Computed values

Formula, Space group, System, measured, Functional, Remark, Result
L21 Ni2HfAl, -, -, -, LAK, -, V/N 14 Å3/atom
Ca2Lu2Si2O9, "P21/c, No. 14", site: Lu, -, an estimate of Ce³⁺'s light (PBEsol ΔSCF and a learned potential's force constants), -, "est. emission FWHM per band (Ce³⁺ doublet, 300 K) 155 meV"
AgGaGeSe4, "I-4, No. 82", -, -, r2SCAN and r2SCAN+rVV10, signs depend on the cell's orientation, linear electro-optic coefficient r41 5.56 pm/V; linear electro-optic coefficient r63 3.79 pm/V; linear electro-optic coefficient r51 -0.56 pm/V; linear electro-optic coefficient r13 -0.13 pm/V
Ti2Pd8Sb, C2/m, -, -, DFT-r2SCAN, -, real part of the dielectric function at 633 nm 2.7; imaginary part of the dielectric constant at a wavelength of 633 nm 25
K3Ac3ZrS8, "R-3m, No. 166", -, -, r2SCAN+rVV10, -, mean atoms-in-molecules (AIM) basin volume for K 21.8 Å³; mean atoms-in-molecules (AIM) basin volume for Ac 25.4 Å³; mean atoms-in-molecules (AIM) basin volume for Zr 13.0 Å³; mean atoms-in-molecules (AIM) basin volume for S 36.1 Å³
Ni2WSe4, "I-42m, No. 121", -, -, r2SCAN+rVV10, -, mean atoms-in-molecules (AIM) basin volume for Ni 13.6 Å³; mean atoms-in-molecules (AIM) basin volume for W 16.1 Å³; mean atoms-in-molecules (AIM) basin volume for Se 28.7 Å³
SiSe2, P21/c, -, -, r2SCAN+rVV10, -, 3p orbital population per Si atom (occupied states) 2.3; 4p orbital population per Se atom (occupied states) 4.4; barycentre of the filled part of the Se 4p band referenced to the valence band edge Ev -2.32 eV
HfTeSe4, C2/m, -, -, r2SCAN+rVV10 and r2SCAN, -, frequency of the strongest IR mode 102 cm^-1; absolute infrared intensity of the most intense band 953 km/mol; sum of infrared (IR) band intensities 3377 km/mol; highest polar longitudinal optical phonon frequency 232 cm^-1
gamma-eucryptite (LiAlSiO4), "Pc, No. 7", absolute temperature 300 K, -, DFT-r2SCAN, -, cubic force at classical thermal amplitudes (% of harmonic) 14; percent of heat-carrying phonon scattering due to four-phonon processes 8; coherences' conductivity κC as a percentage of total lattice thermal conductivity 8
CuPd2O4, Fd-3m, -, -, r2SCAN+U, -, ⟨q_Bader⟩(Cu) 0.88 e; ⟨q_Bader⟩(Pd) 1.32 e; ⟨q_Bader⟩(O) -0.88 e
orthorhombic antimony triselenide(2 0 1), -, Se termination above Sb, -, r2SCAN+rVV10, -, E_surf 0.3 J/m^2
Al4SnSe7, "Pc, No. 7", "V_Al defect, 2a site at (0.5, 0.07, 0.0)", -, r2SCAN+rVV10 with HSE06 band edges, -, no. of unpaired electrons for defect charge -1 0.00; no. of unpaired electrons for defect charge -2 1; no. of unpaired electrons for defect charge -3 0.00
K2Li4UO6, P-3m1, -, -, DFT-r2SCAN, -, density of states effective mass for electrons 13 m_e; effective density of states for electrons at T = 300 K 1.2e+21 cm⁻³; energy difference between the first and second conduction bands 0.87 eV; effective hole mass 5.3 m_e; mdh* 16 m_e; valence band effective density of states Nv at 300 K 1.6e+21 cm⁻³
SrMg2Ag4Zn, "R-3m, No. 166", -, -, DFT-r2SCAN, -, "resistivity × MFP, worst axis 19.1 ×10⁻¹⁶ Ω m²"
ErAgP2Se6, "P-31c, No. 163", -, -, r2SCAN+rVV10, -, "m* of holes parallel to the (001) plane 1.8 m_e; m*h,∥c 1.5 m_e"
Sc2MnCuC, P4/mmm, -, -, DFT-r2SCAN, "With all its spins parallel, the crystal lies 229 meV per spin above this order in r2SCAN, which is far more than in the model. So its spins don't follow the model, and none of these values can be relied on", average manganese spin moment with its induced spin polarisation included 2.49 μB
RbK2(CO3)2, "R-3m, No. 166", -, -, DFT-r2SCAN, -, total magnetic moment per atom 0.1 Bohr magnetons per atom
film of P21/m HfSe3(001) on R-3m CaUO4(11-20), -, -, -, r2SCAN+rVV10, -, work of interfacial separation 0.443 J/m^2; shortest interatomic distance across the interface 3.16 angstrom; interface dipole (ID) -0.120 eV
orthorhombic tantalum(V) nitride, -, -, -, DFT-r2SCAN, -, Fröhlich coupling constant α for electrons 0.848; Eb (electron polaron) 72 meV; effective mass of the electron polaron 0.58 m_e; Frohlich coupling strength for holes 0.816; polaron binding energy Ep (holes) 70 meV; polaronic hole mass 0.69 m_e
Zn3Cd3S5Se, "P1, No. 1", -, -, SevenNet-l3i5 (machine-learned potential), -, V/N 24 Å3/atom
MnGa2Se2S2, P1, -, -, DFT-HSE06, -, calculated smallest direct gap 3.01 eV
Li2YO6I, "R-3, No. 148", pressurized to 4 GPa, -, DFT-HSE06, -, calculated band gap Eg 5.0 eV
GeS, Cmcm, -, GeS (Pnma): volume = 20.54 Å³/atom (diffraction), r2SCAN+D4, -, V/N 24 Å3/atom
ZnSnGe2O6, "C2/c, No. 15", -, -, DFT-r2SCAN, -, mean atoms-in-molecules (AIM) basin volume for Zn 11.1 Å³; mean atoms-in-molecules (AIM) basin volume for Sn 23.1 Å³; mean atoms-in-molecules (AIM) basin volume for Ge 8.0 Å³; mean atoms-in-molecules (AIM) basin volume for O 16.0 Å³